DFT results

Cd4SSeTe2 (Pmm2, #25)
functional: PBEsol
mean atomic volume: 30.2 Å³ per atom

CrTlLi2F8 (Cmmm, #65)
functional: r2SCAN+U
mean atomic volume: 11.7 Å³ per atom

SbSe (P-3m1, #164)
functional: r2SCAN+rVV10
mean atomic volume: 27.9 Å³ per atom

PtMo2As (C2/m, #12)
functional: r2SCAN
mean atomic volume: 15.4 Å³ per atom

InAsO2 (R-3m)
functional: r2SCAN
mean atomic volume: 14.6 Å³ per atom

rhodium monoarsenide (RhAs) (P6_3/mmc, #194)
functional: PBEsol
mean atomic volume: 15.9 Å³ per atom
experiment: RhAs (Pnma): volume 15.09 Å³/atom (diffraction)

BeMn16Ca7As16 (Pm, #6)
functional: r2SCAN
mean atomic volume: 21.0 Å³ per atom

ScCuSe2 (I-42d, #122)
functional: PET-OMat-S (machine-learned potential)
mean atomic volume: 24.6 Å³ per atom

YbNa2P2O7 (P-1, #2)
functional: r2SCAN
mean atomic volume: 13.3 Å³ per atom

LuH2Br (R-3m, #166)
functional: optPBE-vdW
mean atomic volume: 15.1 Å³ per atom

AuPd2Sc (P4/mmm, #123)
functional: r2SCAN
mean atomic volume: 16.2 Å³ per atom

AlRbSi (P-6m2, #187)
functional: AM05
mean atomic volume: 30.1 Å³ per atom

CoLiAs (P4/nmm, #129)
functional: PBEsol
mean atomic volume: 13.8 Å³ per atom

CuTlO (R-3c, #167)
functional: r2SCAN+U
mean atomic volume: 19.7 Å³ per atom

RhAl7 (P4/mmm)
functional: vdW-DF
mean atomic volume: 16.0 Å³ per atom

In4LaSr (F-43m, #216)
functional: r2SCAN
mean atomic volume: 28.0 Å³ per atom